As measured, Li2VSiO5 (P4/nmm) has a bulk modulus of 99 GPa (single crystal, 295 K, high-pressure single-crystal XRD to 8.5 GPa). When tetragonal Li2VSiO5 (space group #129) is calculated with r2SCAN, the B0 is 114 GPa. We ran r2SCAN+U on orthorhombic FeIrO4 (space group #65) and found that its B0 is 225 GPa. When tetragonal Nb2RhSi2 (space group #127) is calculated with PBEsol, the B0 is 219 GPa. We ran r2SCAN+U on rhombohedral Fe2AlMoO6 (space group #146) and found that its B0 is 221 GPa. When monoclinic Fe3Co2Pt4 (space group #12) is calculated with r2SCAN, the B0 is 216 GPa. When cubic TiAg2Al (space group #225) is calculated with HSEsol, the B0 is 135 GPa. We ran SevenNet-l3i5 (machine-learned potential) on monoclinic Li5H4F (space group #12) and found that its B0 is 28 GPa. When tetragonal LiInP2 (space group #113) is calculated with r2SCAN+rVV10, the B0 is 41 GPa. When CuCd2GaS4 (space group I-4) is calculated with r2SCAN, the B0 is 71 GPa. We ran r2SCAN on Sc5Ru2 (space group C2/c) and found that its B0 is 80 GPa. We ran r2SCAN on tetragonal SrTa7O9 (space group #123) and found that its B0 is 237 GPa. When trigonal MgZnSnF6 (space group #149) is calculated with r2SCAN, the B0 is 76 GPa. When tetragonal HfPd8 (space group #139) is calculated with r2SCAN, the B0 is 186 GPa. When monoclinic Mn3IrRhSe8 (space group #8) is calculated with MACE-MPA-0 (machine-learned potential) (remark: not the ground state), the B0 is 40 GPa. When triclinic Cu7GaAl4 (space group #2) is calculated with r2SCAN, the B0 is 138 GPa. When Nb5Te4 (space group I4/m) is calculated with r2SCAN, the B0 is 81 GPa.